Electron affinity
- Dy: 0.015 eV
- Yb: no stable anion
- Lu: 0.24 eV
- Hf: 0.18 eV
- Ta: 0.33 eV
- W: 0.82 eV